Calculated properties

| compound | symmetry | system | measured | functional | remark | result |
|---|---|---|---|---|---|---|
| hexagonal MnSb (10-11) on a hexagonal SrIn2P2 (0001) substrate, lattice match 2 | - | - | - | r2SCAN+rVV10 | this method failed a lab check: work of separation | separation work 1.94 J/m² |
| nickel cobalt molybdenum oxide Ni2CoMoO6 | Cmmm, orthorhombic | - | - | r2SCAN+U | - | ρ 5.07 g/cm3; signed distance to the hull of all other phases (positive above) 301 meV atom⁻¹ |
| Ba5Pt2In intermetallic | I4/mcm, tetragonal | - | - | DFT (r2SCAN) | - | net magnetization 0.03 μ_B/atom |
| antiperovskite Mn3GaC | Pm-3m, cubic | double counting: fixed, bands: r2scan, kelvin: 600 | - | r2SCAN+DMFT at 600 K with a fixed double counting | - | percentage of magnetic-ion-derived states at the poorer edge of the DMFT gap Eg, reported as 0 if Eg is zero or set by a wide band 0.00 % |
| Ca6ON2F3 | C2/m, monoclinic | - | - | DFT (r2SCAN) | - | elastic constant C44 7.9 GPa; elastic constant C55 36.4 GPa; elastic constant C66 44.6 GPa; elastic constant C15 -1.5 GPa; elastic constant C25 -7.3 GPa; elastic constant C35 -18.1 GPa |
| cadmium gallium fluoride Cd2GaF7 | Pnma, orthorhombic | - | - | DFT (r2SCAN) | - | formation energy per atom -2.65 eV atom⁻¹ |
| thallium erbium scandium sulfide Tl4Er3ScS8 | R-3m, rhombohedral | - | - | r2SCAN+rVV10 | - | main component Vzz of the EFG tensor at Sc 0.27 ×10²¹ V/m²; EFG asymmetry (Sc) 0.00; modulus of the scandium nuclear quadrupole coupling e²Qq/h 1.45 MHz; highest Sc NQR frequency 0.311 MHz |
| CsAs2Te4 | P-1, triclinic | - | - | r2SCAN+rVV10 with independent particles and HSE06's gap, where absorption reaches 1 per μm | by direct transitions alone, 0.09 eV above the indirect gap | photon energy at which the absorption coefficient reaches 1 μm⁻¹ 1.50 eV |
| BiAl2S4 | P4/nnc | S vacancy | - | r2SCAN with HSE06 band edges | - | (0/2+) thermodynamic transition level above the valence band edge 1.67 eV; (0/2+) thermodynamic transition level below the conduction band edge 1.71 eV; (-/0) thermodynamic transition level above the valence band edge 2.55 eV; (-/0) thermodynamic transition level below the conduction band edge 0.82 eV |
| K3MoF6 | Fm-3m | - | density = 3.23 g/cm³ ((NH4)3FeF6 type) | r2SCAN+U | - | hull distance 42 meV atom⁻¹; ρ 2.96 g/cm3 |
| scandium manganese germanide ScMn6Ge6 | P6/mmm, hexagonal | - | ordered moment = 1.94 μB (for Mn, 300 K, neutron powder diffraction) | DFT (r2SCAN) | - | maximum spin moment within an atomic sphere 2.42 Bohr magnetons; min E(other magnetic orders) − min E(altermagnetic orders) -198 meV per magnetic atom |
| Ba2NiIrGa6 | R-3m | - | - | DFT (r2SCAN) | - | mean atomic volume 21.5 Å^3/atom |
| Sr3(BO3)2 | R-3c | electrons | - | r2SCAN + SOC | - | Seebeck coefficient (1e+18 cm⁻³ doping, 300 K) -400 μV/K; Seebeck coefficient (1e+19 cm⁻³ doping, 300 K) -210 μV/K; Seebeck coefficient (1e+20 cm⁻³ doping, 300 K) -67 μV/K |
| nickel indium chromium sulfide NiInCr4S8 | F-43m, cubic | - | - | hybrid DFT (HSE06) | - | theoretical smallest direct gap 1.54 eV |
| ZrMnAs | P-62m | - | - | DFT (r2SCAN) | - | average partial charge on zirconium by Bader partitioning 1.37 e; average partial charge on manganese by Bader partitioning 0.25 e; average partial charge on arsenic by Bader partitioning -1.62 e |
| thallium iron plutonium oxide TlFePuO6 | P-31c, trigonal | - | - | DFT (r2SCAN) | - | mean atomic volume 12.9 Å^3/atom |